Q: What does vdW-DF2 give for Re2C [P6_3/mmc, hexagonal]?
A: The elastic stiffness coefficient c33 is 799 GPa, the elastic stiffness coefficient c44 is 202 GPa and the elastic stiffness coefficient c66 is 215 GPa.

Q: What does r2SCAN+D4 give for monazite-type EuPO4?
A: The elastic stiffness coefficient c33 is 202 GPa, the elastic stiffness coefficient c44 is 55.4 GPa and the elastic stiffness coefficient c66 is 53.3 GPa.

Q: What does BEEF-vdW give for calcite-type MgCO3?
A: The elastic stiffness coefficient c33 is 139 GPa, the elastic stiffness coefficient c44 is 48.7 GPa and the elastic stiffness coefficient c66 is 84.0 GPa.
When it is measured, the C33 is 156 GPa (magnesite), the C44 is 54.8 GPa (magnesite) and the C66 is 93 GPa (Brillouin scattering).

Q: What does DFT-HSE06 give for half-Heusler ZrCoSb [F-43m]?
A: The elastic stiffness coefficient c33 is 307 GPa, the elastic stiffness coefficient c44 is 77.1 GPa and the elastic stiffness coefficient c66 is 77.1 GPa.

Q: What does r2SCAN+D4 give for rock-salt KBr [Fm-3m, cubic]?
A: The elastic stiffness coefficient c33 is 41.0 GPa, the elastic stiffness coefficient c44 is 5.3 GPa and the elastic stiffness coefficient c66 is 5.3 GPa.
Experiment gives KBr (Fm-3m) a C44 of 5.1 GPa (rock-salt, single crystal, 293 K).

Task: estimate the DFT-PBEsol result for InAl5As4Bi2 [P3m1, trigonal].
Answer: elastic stiffness coefficient c33 103.0 GPa, elastic stiffness coefficient c44 13.97 GPa, Hill-averaged Poisson ratio 0.345, longitudinal sound velocity v_l (polycrystalline) 4.018 km s⁻¹, shear sound speed (polycrystalline) 1.956 km s⁻¹ and θ_D from elastic constants 219.8 K

Q: What does rev-vdW-DF2 give for Hf2PtS6 [P-3m1, trigonal]?
A: The elastic stiffness coefficient c33 is 37.38 GPa, the elastic stiffness coefficient c44 is 14.46 GPa, the Hill-averaged Poisson ratio is 0.214 and the directionally averaged hole effective mass (harmonic mean) is 0.908 m0.

Task: estimate the HSEsol result for LiAgAl2Se4 [I-4, tetragonal].
Answer: elastic stiffness coefficient c33 64.41 GPa, elastic stiffness coefficient c44 27.70 GPa, Hill-averaged Poisson ratio 0.328, longitudinal sound velocity v_l (polycrystalline) 4.223 km s⁻¹, shear sound speed (polycrystalline) 2.135 km s⁻¹ and θ_D from elastic constants 249.6 K

Task: estimate the DFT-HSE06 result for ZrMoNbN3 [P3m1, trigonal].
Answer: elastic stiffness coefficient c33 446.2 GPa, elastic stiffness coefficient c44 171.4 GPa, Hill-averaged Poisson ratio 0.342, longitudinal sound velocity v_l (polycrystalline) 7.539 km s⁻¹, shear sound speed (polycrystalline) 3.695 km s⁻¹ and θ_D from elastic constants 560.8 K

Q: What does DFT-PBEsol give for Ba4CuZn [P4/mmm]?
A: The elastic stiffness coefficient c33 is 26.68 GPa, the elastic stiffness coefficient c44 is 8.48 GPa, the free-carrier plasma energy averaged over all directions is 3.409 eV, the Drude plasma frequency for light polarized in the basal plane is 3.700 eV, the Drude ħω_p (c-axis component) is 2.734 eV and the direction-averaged ρλ is 16.74 10⁻¹⁶ Ω m².

Q: What does DFT-r2SCAN give for Nb3Ru4In [R-3m, rhombohedral]?
A: The elastic stiffness coefficient c33 is 344.0 GPa, the elastic stiffness coefficient c44 is 22.64 GPa, the Hill-averaged Poisson ratio is 0.423, the longitudinal sound velocity v_l (polycrystalline) is 5.129 km s⁻¹, the shear sound speed (polycrystalline) is 1.878 km s⁻¹ and the θ_D from elastic constants is 252.6 K.

Q: What does OFR2 give for AuGa2 [Fm-3m, cubic]?
A: The elastic stiffness coefficient c33 is 115 GPa, the elastic stiffness coefficient c44 is 23.5 GPa and the elastic stiffness coefficient c66 is 23.5 GPa.